- Li2CoSnS4 (Pc, 16 atoms per cell, 296 K, diffraction): cell volume (measured) 338.4 Å³
- HgBa2Ca2Cu3O8 (P4/mmm, Z = 1): cell volume (measured) 233.2 Å³
- GdCl3 (hexagonal, P63/m, 8 atoms per cell): cell volume (measured) 192.7 Å³
- NaB3O5 (P21/c, 108 atoms per cell, diffraction): cell volume (measured) 1201 Å³
- ZnH4C4N6 (Pbca, 120 atoms per cell, 293 K, diffraction): cell volume (measured) 1377 Å³
- Ba2ZnSb2 (Ibam, 20 atoms per cell, 200 K, diffraction): cell volume (measured) 707.4 Å³
- LaSi2 (I41/amd, Z = 4, diffraction): cell volume (measured) 252 Å³
- MnSi (P213, Z = 4, diffraction): cell volume (measured) 94.59 Å³
- Hf4Al3 (P6/mmm, 7 atoms per cell, powder): cell volume (measured) 133.8 Å³
- V3Pb (A15, Pm-3n, 8 atoms per cell): cell volume (measured) 120.3 Å³
- Cd2H11C6N2Cl5O3 (P-1, Z = 2, 296 K, diffraction): cell volume (measured) 773 Å³
- Nd5Fe2B6 (rhombohedral, R-3m, hexagonal axes, 39 atoms per cell): cell volume (measured) 636.6 Å³